Simulation summary

HSE06 gives Li2BaSe2 (space group P-3m1) (at the lattice parameters of Li2BaS2) a theoretical smallest direct gap of 3.650 eV.
r²SCAN+D3(BJ) predicts that In2TeSe (space group Cm) (ε_[010] = +2%, uniaxial) has a theoretical smallest direct gap of 1.030 eV.
GW (G₀W₀@HSE06) gives CdIn2GeP4 (space group I-42m) a theoretical smallest direct gap of 1.708 eV.
r2SCAN gives NaLiS (space group F-43m) a theoretical smallest direct gap of 3.837 eV.
r2SCAN predicts that α-rubidium azide (space group I4/mcm) has a theoretical smallest direct gap of 4.704 eV.
CAM-B3LYP predicts that LuScB2O6 (space group R-3) (ε_[0001] = +1%, uniaxial) has a theoretical smallest direct gap of 9.938 eV, an energy difference ΔE with respect to the unstrained lattice of 0.488 meV/atom and a σ (uniaxial, tension positive) of 1.468 GPa.
HSE06+D3 predicts that CB4Cl6O (space group R3m) (at 2 GPa) has a theoretical smallest direct gap of 5.342 eV.
PBEsol+D3 gives 2H-stannic sulfide a theoretical smallest direct gap of 1.830 eV. When SnS2 (P-3m1) is measured, the smallest direct gap is 2.88 eV (optical measurement).
r²SCAN0 gives LiInS2 (space group P3m1) a theoretical smallest direct gap of 4.555 eV. As measured, LiInS2 (orthorhombic, Pna21) has a band gap of 3.57 eV.
SCAN0 gives InGa4N5 (space group Cm) (at 6 GPa) a theoretical smallest direct gap of 3.271 eV. Experimentally, InGa4N5 (alloy, P63mc) has a band gap of 2.58 eV (film, 51 nm, band-edge photoluminescence peak).
HSE06 gives K2LiAs (space group Cmcm) a theoretical smallest direct gap of 1.511 eV.
HISS gives the (010) surface of GaAlPSb (space group Cm) (4.1 Å film) a theoretical smallest direct gap of 2.499 eV.
N12 predicts that zinc tantalate (ZnTa2O6) (space group Imm2) has a theoretical smallest direct gap of 3.005 eV. As measured, ZnTa2O6 (Pbcn) has a band gap of 4.36 eV.
GW (G₀W₀@r²SCAN) gives InHCl (space group I4/mmm) a theoretical smallest direct gap of 4.852 eV.
HSE06+D3 predicts that C2INO (space group P-1) (at the lattice parameters of C2BrNO) has a theoretical smallest direct gap of 3.200 eV.
HSE06 predicts that ditantalum pentoxide (Ta2O5) (space group C2/m) (remark: doubtful: a label or description may not fit the structure that was computed) has a theoretical smallest direct gap of 4.876 eV. When Ta2O5 (Amm2) is measured, the band gap is 4.0 eV (powder, diffuse reflectance).
TASK gives Ca2SSe (space group P4/mmm) (+1.5% biaxial strain parallel to (001)) a theoretical smallest direct gap of 3.683 eV.
HSE06 predicts that HfSeCl2 (space group R3m) has a theoretical smallest direct gap of 2.744 eV and a harmonic mean of the directional hole effective masses of 0.683 m_0.
evGW@r²SCAN predicts that In2Al3PAs4 (space group Imm2) has a theoretical smallest direct gap of 2.013 eV.
HSE06+D3 gives C2BiO3 (space group C2/m) (-2.4% biaxial strain parallel to (100)) a theoretical smallest direct gap of 3.817 eV, an energy difference ΔE with respect to the unstrained lattice of 8.553 meV/atom and a half-trace of the in-plane stress tensor (compression negative) of -3.805 GPa.
GW (G₀W₀@r²SCAN) predicts that HfZr2TiO8 (space group I-42m) (+2% biaxial strain parallel to (001)) has a theoretical smallest direct gap of 5.379 eV.
PBE0 gives silver vanadium trioxide (AgVO3) (space group C2/m) a theoretical smallest direct gap of 3.710 eV and a median energy of optical transitions of 7.616 eV.
HSE06 predicts that Ba2PtO4 (space group Pbam) has a theoretical smallest direct gap of 2.397 eV.
HSE06 predicts that Ca4Hf3TiO11 (space group Pm) (remark: doubtful) has a theoretical smallest direct gap of 1.203 eV.
PBEsol+D3(BJ) predicts that CuAu-ordered GaAlN2 ([100]–[001] shear strain: +2.25%) has a theoretical smallest direct gap of 2.945 eV.
HLE17 gives AlInO2 (space group I4mm) (+2% uniaxial strain along [110], other dimensions held) a theoretical smallest direct gap of 2.688 eV.
BEEF-vdW predicts that S (space group C2/m) has a theoretical smallest direct gap of 1.465 eV.
r2SCAN gives K3NaAu2As2 (space group Pm) (under 4 GPa) a theoretical smallest direct gap of 1.168 eV.
HSE06 predicts that Ag3NbS3Te (space group R3m) (at the lattice parameters of Ag3VS3Te) has a theoretical smallest direct gap of 2.723 eV.
DD-r²SCANH predicts that Ga3SiCN3 (space group Pm) has a theoretical smallest direct gap of 4.343 eV.
SG4 predicts that Cu2SiS3 (space group Fdd2) has a theoretical smallest direct gap of 0.925 eV. Measurements on Cu2SiS3 (Cc) find a band gap of 2.56 eV (powder).
HSE06 gives In3Al4P6As (space group R3m) a theoretical smallest direct gap of 2.272 eV.